Compound, Symmetry, System, Method, Remark, Result, experiment
β-Al1.25In0.25Ga0.5O3/β-AlIn0.25Ga0.75O3 on β-AlIn0.25Ga0.75O3(001), -, -, a dielectric-dependent hybrid with spin–orbit coupling, this method failed a lab check: barrier for holes, valence band discontinuity ΔEv (positive if higher in β-Al1.25In0.25Ga0.5O3) -0.0645 eV, -
C11H16NO5P, "P21, #4", -, r2SCAN with spin–orbit coupling, -, spin splitting of the valence band 0.00 meV; conduction band spin-splitting energy 0.00 meV, -
Tb2MgGe2 (terbium magnesium germanide), "P4/mbm, #127", -, r²SCAN, -, K0 79 GPa, -
Bi2 O6 Te1, "Cmce, #64", magnesium dopant on a bismuth site (MgBi), "r2SCAN, against HSE06's band edges", -, "donor ionisation energy (EC − ED) 2.01 eV; acceptor level position above Ev 0.83 eV; deepest defect energy level (above the VBM or below the CBM, whichever is closer) 0.83 eV", -
I4/mmm VNi3(001) on a Pm-3m TlCl(100) substrate, -, -, r2SCAN+rVV10, this method failed a lab check: work of separation, ideal work of separation 0.84 J/m^2, -
Br1 Cl6 Os1, "C2/c, #15", -, r2SCAN+rVV10, -, density of states effective mass for electrons 14 m_0; 300 K effective density of conduction-band states NC 1.3e+21 per cm³; energy difference from the first conduction band to the next with the same spin 0.00 eV; effective mass (holes) 13 m_0; density of states effective mass of holes 11 m_0; effective density of states in the valence band at room temperature 8.6e+20 per cm³, -
Ca7CrN6 (calcium chromium nitride), "Pbcn, #60", -, r²SCAN, -, per-atom electron population of the occupied Cr(3d) states 4.3; Cr 3d-band center vs. VBM (occupied states) -3.57 eV; per-atom electron population of the occupied N(2p) states 4.7; N 2p-band center vs. VBM (occupied states) -3.02 eV, -
4H-BaMnO3, P63/mmc, -, r2SCAN+U, -, "rms thermal displacement of Ba atoms parallel to c at 298 K 0.090 Å; root mean square atomic displacement (Ba, ⊥ c, 298 K) 0.070 Å; rms thermal displacement of Mn atoms parallel to c at 298 K 0.052 Å; root mean square atomic displacement (Mn, ⊥ c, 298 K) 0.057 Å; rms thermal displacement of O atoms parallel to c at 298 K 0.073 Å; root mean square atomic displacement (O, ⊥ c, 298 K) 0.076 Å", -
PtGeNiSi3, Pm, on the lattice of PtPdNiSi3, r²SCAN, -, density of states N(E) averaged over approximately EF ± 0.4 eV 0.289 states/eV per atom, -
melt-quenched amorphous Si0.81B0.19O0.45N0.97, -, -, r2SCAN with HSE06's shift, a learned potential made the glass, calculated E_Tauc 4.70 eV; n at 633 nm 1.853, -
α-vanadium pentoxide, -, for T = 300 K, r2SCAN+rVV10, -, intragrain lattice thermal conductivity along a for a grain size of 100 nm 8.5 W/(m·K); intragrain lattice thermal conductivity along b for a grain size of 100 nm 4.2 W/(m·K); κL ∥ c (within one 100 nm grain) 3.1 W/(m·K), -
ordered Rb0.5Li0.5GaCl4, "R-3, #148", -, r2SCAN+rVV10, -, in-plane (ab) electron effective mass 0.60 m_0; electron effective mass along the c axis 0.74 m_0, -
ordered Zr0.5Ti0.5Ir, "Cmcm, #63", -, r²SCAN, -, position of the reflectivity dip 450 nm; reflectivity at the dip 51 %, -
bcc Ar, Im-3m, -, r2SCAN+D3(BJ), doubtful: two programs disagree under rVV10, volume 38.1 Å³/atom, -
CrCo2PdN (chromium cobalt palladium nitride), "P4/mmm, #123", [001] axis strained uniaxially by +2.4%, PBEsol+DMFT, -, largest paramagnetic-state d-shell local moment at long times 3.366 μ_B; instantaneous d-shell moment (maximum over sites) 3.637 μ_B, -
Fm-3m TaC(100) on a Pm-3m LaAlO3(110) substrate, -, -, r2SCAN+rVV10, -, minimum atom–atom distance between film and substrate 2.08 Å; interfacial dipole energy 0.38 eV, -
P1 Se3 Zr3, "P21/m, #11", -, r²SCAN, -, C44 39.0 GPa; C55 32.2 GPa; C66 58.4 GPa; C15 2.9 GPa; C25 0.5 GPa; C35 4.1 GPa, -
Ca1 Mn1 O8 P2, "P-3, #147", -, r2SCAN+U, -, volume 11.2 Å³/atom, -
Cs4K2SbP, P-6m2, -, r²SCAN, -, C33 21.97 GPa; C44 5.01 GPa; ν_VRH 0.294; polycrystalline longitudinal sound velocity 2.412 km s⁻¹; transverse elastic wave velocity in the polycrystal 1.302 km s⁻¹; Debye temperature (elastic) 120.2 K, -
hexalithium uranate, "R-3m, #166", [1-100] axis strained uniaxially by +2%, PBEsol, -, volume 11.5 Å³/atom, unstrained Li6UO6 (R-3m): volume 11.35 Å³/atom (diffraction)
Ag1 La1 Se1 Te1, "P21/c, #14", -, r2SCAN+rVV10, -, pressure coefficient of the band gap dE_g/dP -22.2 meV/GPa; calculated volumetric deformation potential of the energy gap 1.26 eV; calculated dE_g^dir/d ln V 1.26 eV; incompressibility K 56.6 GPa, -
LaHfSbO6, P312, +1% biaxial strain in the (11-20) plane, PBEsol, -, 50th-percentile optical transition energy 8.381 eV; E_strained − E_unstrained 1.453 meV/atom; average in-plane stress (tensile positive) 1.836 GPa, -
C5H11NO2S, "C2/c, #15", -, HSE06, -, calculated band gap Eg 5.03 eV, -
P63/mmc Tl(0001) on an Ia-3 Lu2O3(110) substrate, -, -, r2SCAN+rVV10, this method failed a lab check: work of separation, ideal work of separation 0.720 J/m^2, -
Nb2B3 (niobium boride), "Cmcm, #63", -, r²SCAN, -, S11 at 0 K 2.46 1/TPa; S22 at 0 K 2.04 1/TPa; S33 at 0 K 1.96 1/TPa; S12 at 0 K -0.59 1/TPa; S13 at 0 K -0.56 1/TPa; S23 at 0 K -0.29 1/TPa, -
Sc3RuAl3Si2 (scandium ruthenium aluminum silicide), "P-62m, #189", -, r²SCAN, -, interband ε2 at 3 eV 19; interband ε2 at 5 eV 10, -
Fm-3m Ir(110) on Fddd Ag2SO4(111), -, -, r2SCAN+rVV10, -, minimum atom–atom distance between film and substrate 2.21 Å; interfacial dipole energy 0.237 eV, -
Mn3N (manganese nitride), "P6322, #182", -, PBEsol+DMFT at 600 K with a fixed double counting, -, "smaller of the magnetic-ion shares of the valence and conduction band edge states in DMFT, taken as 0 when no gap exists or a wide band sets it 0.00 %; DMFT average long-lived local moment per Mn atom 3.24 μ_B", -
Bi3Se4 (bismuth selenide), "R-3m, #166", "neutral missing selenium atom (VSe), Wyckoff position 6c at (0, 0, 0.29), Se-rich limit", r2SCAN+rVV10, ends as Bi on Se's site beside a vacancy of Bi, defect formation energy -0.25 eV, -
Ca-Pt-Cu compound Ca3Pt3Cu, "Cmcm, #63", "neutral missing copper atom (VCu), 42 atoms per supercell, pure elements as reference", HSE06, doubtful: it includes the strain energy of another functional's geometry, defect formation energy 0.98 eV, -
Cu6 Ge1 Se8 Ti1, "F-43m, #216", -, r²SCAN, -, volume 21.3 Å³/atom, -
ordered Ba0.5Sr0.5Sn, "Amm2, #38", -, r²SCAN, -, average Bader volume of Ba 31.7 Å3; average Bader volume of Sr 23.9 Å3; average Bader volume of Sn 47.3 Å3, -